{"compound": "Co4 Mn1 Pb1 Y12", "space_group": "No. 71", "system": "double counting: fixed, bands: r2scan, kelvin: 600", "method": "r²SCAN+DMFT at 600 K with a fixed double counting", "magnetic ions' share of the states at the poorer edge of the gap by DMFT, taken as 0 if there is no gap or a wide band sets it [%]": 0.00}
{"compound": "CsIrS2", "space_group": "R3m", "method": "MACE-MPA-0 (machine-learned potential)", "bulk modulus [GPa]": 68}
{"compound": "Se4 Ti1 Zr1", "space_group": "No. 10", "method": "r²SCAN+rVV10", "volume [Å³/atom]": 23.9, "observed": "volume = 23.13 Å³/atom (diffraction)"}
{"compound": "Ca5 P8", "space_group": "No. 12", "system": "for T = 300 K", "method": "r2SCAN", "frequency below which heat is carried in 100 nm grains (50%) [cm-1]": 100, "frequency below which heat is carried in 100 nm grains (90%) [cm-1]": 204}
{"compound": "Mn1 Si1 Zr1", "space_group": "No. 62", "method": "r2SCAN", "calculated band gap [eV]": 0.00}
{"compound": "C1 Si5", "space_group": "No. 21", "method": "MS0", "calculated band gap [eV]": 0.37}
{"compound": "LiTcO4·3H2O", "space_group": "No. 186", "system": "positive charge carriers (holes)", "method": "r²SCAN+SOC", "remark": "The holes are so heavy that they may hop rather than move in bands, which the calculation assumes", "Seebeck coefficient at 300 K (doping 1e+18 per cm³) [μV/K]": 766, "Seebeck coefficient at 300 K (doping 1e+19 per cm³) [μV/K]": 568, "Seebeck coefficient at 300 K (doping 1e+20 per cm³) [μV/K]": 371, "Seebeck coefficient at 300 K (doping 1e+21 per cm³) [μV/K]": 189}
{"compound": "Co1 Fe1 Ge1 V1", "space_group": "No. 216", "system": "cell parameters taken from VFeCoSi", "method": "PBEsol+SOC", "calculated band gap [eV]": 0.00}
{"compound": "HoBe13", "space_group": "Fm-3c", "method": "r2SCAN", "energy of formation [eV/atom]": -0.20}
{"compound": "Au4 Cu1 La1 Mg2", "space_group": "No. 166", "method": "r2SCAN", "states at the Fermi level per eV per atom of its element (La 5d)": 0.94, "states at the Fermi level per eV per atom of its element (La 4f)": 0.088, "states at the Fermi level per eV per atom of its element (Cu 3d)": 0.076, "states at the Fermi level per eV per atom of its element (Au 5d)": 0.060}
{"compound": "Ag (100) (Fm-3m)/CuInTe2 (001) (I-42d), coincidence cell 3", "method": "r²SCAN+rVV10", "remark": "this method failed a lab check: work of separation", "work of separation [J/m²]": 1.22}
{"compound": "Os1 Sb1 Te1", "space_group": "No. 14", "system": "Ru substitutional on Os (RuOs), on 1 of 16 sublattice sites", "method": "r2SCAN", "lattice constant a [Å]": 6.662, "lattice constant b [Å]": 6.564, "lattice constant c [Å]": 6.733, "mean distance from the doped site to its 6 nearest neighbours [Å]": 2.650, "change in volume per atom [%]": -0.042}